DFT results

formula; symmetry; case; experimental value; functional; remark; result
V₁₄Se₃S₂₅; P3, #143; -; -; r²SCAN+rVV10; the magnetic order is undecided; magnetic moment 0.0 μB per atom
Cs2BaSnTe4; I-4; -; -; r²SCAN+rVV10; -; "ρ_calc 4.29 g/cm3; cohesive energy E_c 3.20 eV per atom"
(1 0 0) Co₂NiSi₆ surface; Immm, #71; 3.8 Å film; -; PBE; -; mean density of states in a window of roughly ±0.2 eV centred on E_F 0.526 states/eV per atom
ZrSi₂O₆; C222, #21; -; -; PBEsol; -; formation energy -3.0 eV per atom
CaC2-type BaO₂; -; -2.4% biaxial strain in the (001) plane; -; SevenNet-0 (machine-learned potential); -; lowest ω_opt(Γ) (< 0 if imaginary) 151.6 cm-1
Ta₄BC₃; Cmcm, #63; -; -; r²SCAN+rVV10; -; formation energy -0.8 eV per atom
hexagonal Sb₂Te; -; -; -; r²SCAN+rVV10; -; "ρ_calc 6.46 g/cm3; energy relative to the most stable decomposition products 5 meV per atom; cohesive energy E_c 2.77 eV per atom; density of states at the Fermi level 0.05 per eV per atom"
Zr₂CS MAX phase; P6₃/mmc, #194; -; -; r2SCAN; -; r2SCAN electron-phonon resistivity at room temperature in the lowest-resistivity direction 13.40 μΩ cm
Li₄LaAl₈; I4/mmm, #139; -; -; PBE; -; formation energy -0.2 eV per atom
Y₂C; R-3m, #166; at 6 GPa; Y2C (R-3m) at ambient pressure: resistivity = 217 μΩ cm (polycrystal, 300 K); r2SCAN; -; bulk resistivity at room temperature 57 μΩ cm
Cs3HgMn2Br9; R3m; -; -; r²SCAN+U+rVV10; -; "site magnetic moment (max.) 4.55 μ_B; magnetisation μ_0M 0.00 T; min(E_non-FM) − E_FM -14 meV per magnetic atom"
Co2IrPd2; P-6m2; -; -; r2SCAN; -; formation energy 0.0 eV per atom
LaBiAl₂O₆; P4/mmm, #123; -; -; HSE06@PBE; -; computed min. direct gap 4.689 eV
CsPt2Se3; R-3m; -; -; r²SCAN+rVV10; -; V/N 28 Å3/atom
ordered Hf₀.₅Zr₀.₅Se₀.₅S₂.₅; Pm, #6; -; -; r²SCAN+rVV10; -; "electron effective mass for density of states calculations 2.80 mₑ; minimum directional electron effective mass 0.08 mₑ; energy separation to the next conduction band at the CBM 0.70 eV; hole DOS mass 3.57 mₑ; effective hole mass m_h* along the direction of smallest mass 0.61 mₑ; effective hole mass m_h* along the direction of largest mass 17.49 mₑ"
α-Ta₂C; -; -; volume = 13.77 Å³/atom (293 K, diffraction); PBE; -; V/N 14 Å3/atom
LaOs; P6₃/mmc, #194; -; -; PBEsol with the coupling to phonons; -; Sommerfeld constant γ 2.63 mJ/(mol K²)
Sn₂Ge₅Te₂I₁₀; P-3m1, #164; -; -; r²SCAN+rVV10; -; V/N 35 Å3/atom
rhombohedral KNbO3; R3m; -0.75% biaxial strain in the (0001) plane; unstrained KNbO3 (P4mm): volume = 12.98 Å³/atom (diffraction); PBEsol; -; V/N 13 Å3/atom
Ti₂InB; P6₃/mmc, #194; -; -; PBE; -; magnetic moment 0.0 μB per atom
SrAuGaGe₂; I4mm, #107; -; -; r2SCAN; -; formation energy -0.5 eV per atom
Y₂CSe; R-3m, #166; -; -; PBE; doubtful; mean density of states in a window of roughly ±0.2 eV centred on E_F 0.065 states/eV per atom
KLi₃TiSe₄; R3m, #160; temperature: 600, doping: 21; -; r2SCAN; -; "electron conductivity effective mass at n = 10²¹ cm⁻³ and 600 K 4.18 mₑ; Fermi surface complexity factor at an electron concentration of 10²¹ cm⁻³ and 600 K 1.1; maximum n-type power factor along the best axis at 600 K (τ = 10 fs) 28.2 μW/(cm K²); m*_cond (p = 10²¹ cm⁻³, T = 600 K) 2.66 mₑ; hole complexity factor at 600 K and p = 10²¹ cm⁻³ 1.6; peak thermoelectric power factor (PF) for holes along the most favourable axis at 600 K with a constant relaxation time of 10 fs 31.8 μW/(cm K²)"
Si(O2)2; I41/amd; -; -; r2SCAN; -; V/N 14 Å3/atom